First-principles data

Calculations on NiSn$_3$F$_9$ in Cc with r2SCAN+U yield a distance to the convex hull of 127 meV atom⁻¹, a density ρ of 4.58 g/cm^3 and a formation energy with SOC of -2.332 eV/atom.
Calculations on Cd$_7$ZnTe$_8$ in F-43m with r2SCAN shifted to the HSE06 gap + spin-orbit coupling yield a long-wavelength index of refraction of 2.70, a high-frequency relative permittivity of 7.28, a RI at 589 nm of 3.02, a direct absorption onset at α = 1 μm⁻¹ of 1.42 eV, a calculated absorption threshold measured from the band-gap energy of 0.08 eV and a direct absorption onset at α = 10 μm⁻¹ of 2.79 eV.
Calculations on a neutral Nb antisite on the Ni site in NbCo$_4$Ni in F-43m (24-atom cell) with v2-sregTM yield a density of states N(E) averaged over approximately E$_F$ ± 0.4 eV of 1.236 states/eV per atom, a spin polarization P close to the Fermi level of -36.08 % and a highest spin moment of any atom of 1.392 μ_B.
With r2SCAN, we obtain for Y$_3$PtAg$_2$ in P-3m1 a L* (CIELAB colour) of 72, a colour parameter a* of -3, a yellowness (b*) of 19 and a CIELAB chroma C* of 19.
With r2SCAN+U, we obtain for Ba$_2$Ti$_5$O$_9$ in Pmm2 a distance to the convex hull of 40 meV atom⁻¹ and a density ρ of 5.49 g/cm^3.
Calculations on SrGaSnH in P3m1 with r2SCAN shifted to the HSE06 gap yield a long-wavelength index of refraction of 3.61, a high-frequency relative permittivity of 13.1, a RI at 589 nm of 4.65, a long-wavelength Δn of 0.697, a birefringence at 589 nm of 1.007 and a direct absorption onset at α = 1 μm⁻¹ of 1.25 eV.
Calculations on KPdH2Cl8 in P-1 with r2SCAN+rVV10 yield an electron density-of-states effective mass of 7.8 mₑ, a N$_c$ at 300 K of 5.4e+20 cm⁻³, an energy offset of the next same-spin conduction band of 0.84 eV, an energy separation to the opposite-spin conduction band minimum of 0.69 eV, a hole mass of 4.4 mₑ and a valence band DOS mass of 3.9 mₑ.
With rVV10, we obtain for Sr$_3$Bi$_2$O$_4$Te$_2$ in R-3m a lowest zone-center optical phonon frequency (negative if imaginary) of 18.11 cm^-1.
With r2SCAN, we obtain for SrIrSn$_2$ in Cmcm a real dielectric function ε$_1$(633 nm) of 2.3 and an imaginary part of the dielectric function at 633 nm of 14.
With r2SCAN+rVV10, we obtain for C$_6$H$_7$N$_2$NaO$_6$ in P-1 a ratio of bulk modulus to shear modulus of 2.30, a longitudinal wave velocity of 4.63 km/s, a S-wave velocity V$_S$ of 2.43 km/s, an average acoustic velocity of 2.72 km/s, a characteristic Debye temperature Θ of 379 K and a minimum lattice thermal conductivity κ$_{min}$ of 1.2 W/m·K.
Calculations on a-Al$_{0.8}$Sc$_{0.2}$O$_{1.5}$ in contact with Ge with r2SCAN with hybrid band edges (remark: a learned potential made the glass; this method failed its lab check) yield a ΔE$_c$ (Al$_{0.8}$Sc$_{0.2}$O$_{1.5}$ relative to Ge) of 2.719 eV and a ΔE$_v$ (hole barrier) of 3.645 eV.
Calculations on Ca$_2$AgCoF$_8$ in Cmmm with r2SCAN+U yield an on-site magnetic moment m_Ag of 0.32 μ_B and an on-site magnetic moment m_Co of 2.94 μ_B.
With r2SCAN, we obtain for Mg5Pd10Si16 in F-43m a reflectance at 450 nm of 51 %, a reflectance at 550 nm of 52 %, a reflectance at 633 nm of 50 % and a reflectance at 650 nm of 50 %.
With r2SCAN, we obtain for Y3CuAu2Cd2In in Amm2 an In-site V$_{zz}$ of -5.78 ×10²¹ V/m², an indium electric field gradient (EFG) asymmetry parameter of 0.06, a size of the In NMR quadrupolar coupling C$_Q$ of 108 MHz and a highest In NQR frequency of 18.0 MHz.
Calculations on WCo$_2$Ni in P4/mmm with SOGGA (remark: doubtful: the average over energy may be far from the value at the Fermi level itself, and can even change the other way) yield a density of states N(E) averaged over approximately E$_F$ ± 0.2 eV of 0.511 states/eV per atom.
Calculations on ScZrTiFe$_6$ in I-4m2 with r2SCAN yield a bulk modulus B$_0$ of 134 GPa.
Calculations on Ir$_3$Co$_2$ in I4/mmm with r2SCAN (remark: doubtful) yield a V/N of 13.0 Å3/atom.
Calculations on LaY$_2$ScSb$_4$ in P2/m with r2SCAN+rVV10 yield a DOS at E$_F$ of 0.11 per eV per atom.
Calculations on BiSbTe$_2$S in R3m with r2SCAN+rVV10 shifted to the HSE06 gap yield a refractive index for 589 nm light polarised normal to the c axis of 6.45 and a n$_c$(589 nm) of 5.40.
Calculations on ErAu on a 4H-SiC(000-1) substrate with r2SCAN yield an energy per unit interface area of 1.34 J m⁻².
With r2SCAN, we obtain for Ba$_4$YMg$_5$ in P4/mmm an Y-site V$_{zz}$ of 6.20 ×10²¹ V/m² and an yttrium electric field gradient (EFG) asymmetry parameter of 0.00.
Calculations on AuFeIBr$_3$ in P1 with SevenNet-l3i5+D3(BJ) (machine-learned potential) (remark: doubtful: it relaxed to a cell whose proportions differ from the given one's by over 8%) yield an elastic Debye temperature θ$_D$ of 99.92 K.
With r2SCAN+rVV10, we obtain for a film of Ag(111) [Fm-3m] on ScPt$_3$(111) [Pm-3m] a work of separation W$_{sep}$ of 3.08 J m⁻², a d$_{min}$ (film–substrate) of 2.85 angstrom and a work function difference (Ag minus ScPt$_3$) of -0.288 eV.
With r2SCAN, we obtain for ZrFeIrAl in F-43m a rate of change of the band gap with pressure of 5.0 meV/GPa, a calculated change in band gap per unit volumetric strain of -1.04 eV and a bulk modulus of 206 GPa.
Calculations on an O substitutional on F in RbZnBe$_3$F$_9$ in P-6c2 (site 6k at 0.42 0.28 0.25) with r2SCAN with HSE06 band edges yield a zero-phonon line for electron capture in charge state 0 of 4.44 eV, a lattice reorganization energy λ (e⁻ capture, initial q = 0) of 1.85 eV, a ⟨ħω⟩ (e⁻ capture, initial q = 0) of 88 meV, a lower bound to the Huang-Rhys S factor for electron capture at a centre in charge state 0 of 20.9, a classical electron capture barrier for charge state 0 of 0.90 eV and a PL band maximum ħω_max for radiative capture of a CBM electron in charge state 0 of 2.59 eV.
With HSE06, we obtain for monoclinic NaSbS2 in C2/c a calculated E$_{gap}$ of 1.68 eV. Experiment gives NaSbS2 (C2/c) a band gap of 1.73 eV (monoclinic, powder, 300 K, UV-Vis diffuse reflectance).
With r2SCAN+rVV10, we obtain for Li$_2$Ca$_3$Cl$_8$ in Cmce an electron effective mass of 1.30 mₑ.
Calculations on PtS$_2$ (platinum(IV) sulfide) in R-3m with r2SCAN and r2SCAN+rVV10 yield a high-frequency relative permittivity of 9.45, a vibrational part of the static dielectric constant of 0.78, an index of refraction of 3.07, a Δn of 1.464, a reflectance in the transparent region below the gap of 0.259 and an α$_{el}$ of 11.7 Å³ per formula unit.
With r2SCAN, we obtain for Sc5Mg2RuIr2 in P4/mbm an imaginary part of the interband dielectric function at 0.5 eV of 96, an imaginary part of the interband dielectric function at 0.75 eV of 61, an imaginary part of the interband dielectric function at 1 eV of 39, an imaginary part of the interband dielectric function at 1.25 eV of 26, an imaginary part of the interband dielectric function at 1.5 eV of 25 and an imaginary part of the interband dielectric function at 2 eV of 18.
With PET-OMAD-S (machine-learned potential), we obtain for RbCdInBr$_6$ in P312 a lowest zone-center optical phonon frequency (negative if imaginary) of 32.61 cm^-1.
With r2SCAN+rVV10, we obtain for rock-salt scandium monoselenide in Fm-3m an elongation of the equilibrium morphology of 1, a flatness of the crystal's equilibrium form of 1, a Wulff area ratio A$_{hkl}$/A$_{total}$ for the dominant form of 100 %, a weighted surface energy of the Wulff shape of 0.618 J m⁻², a formation energy of a 5-nanometer particle of -1.718 eV/atom and a sphericity of the equilibrium crystal shape of 0.81.
Calculations on FeIrPt6 in I4/mmm with rMS-RPBEl yield a net spin moment of 0.58 μ_B/atom.